DFT results

1. NiSc0.267Al0.733 [Pm-3m, no. 221], randomly substituted solid solution: r2SCAN volume per atom 13 Å3/atom
2. BaRhSb2 [Cmcm, no. 63]: r2SCAN+rVV10 volume per atom 27 Å3/atom
3. CeAu4Zn2 [I4/mmm, no. 139]: r2SCAN volume per atom 19 Å3/atom
4. W3Ge [P4/mmm, no. 123]: PBEsol volume per atom 15 Å3/atom
5. ScZr3N [Pm-3m, no. 221]: PBEsol volume per atom 18 Å3/atom
6. RbGaBr3 [C2/m, no. 12]: LDA volume per atom 33 Å3/atom
7. HfPtSe3Te [P3m1, no. 156], +1.5% (0001) biaxial strain: rVV10 volume per atom 26 Å3/atom
8. FeTc2F8 [P-1]: r2SCAN+U volume per atom 14 Å3/atom
9. TaZr4Zn3 [P4/mmm, no. 123]: PET-OMat-S (machine-learned potential) volume per atom 19 Å3/atom
10. TaCo2Ni [I-4m2]: r2SCAN volume per atom 12 Å3/atom
11. NbRh2Al [P4/mmm, no. 123]: r2SCAN volume per atom 14 Å3/atom
12. C15 CaNi2 [Fd-3m, no. 227]: r2SCAN volume per atom 15 Å3/atom
13. cubic iron(II) disulfide: HSEsol volume per atom 13 Å3/atom [expt.: volume 13.24 Å³/atom (diffraction)]
14. Sc3BiSeS5 [P21/m]: PBEsol volume per atom 21 Å3/atom
15. LaCoAuGa2 [P4/nmm]: rVV10 volume per atom 20 Å3/atom
16. AsPTe3 [C2/m, no. 12]: PET-OMAD-S+D3(BJ) (machine-learned potential) volume per atom 24 Å3/atom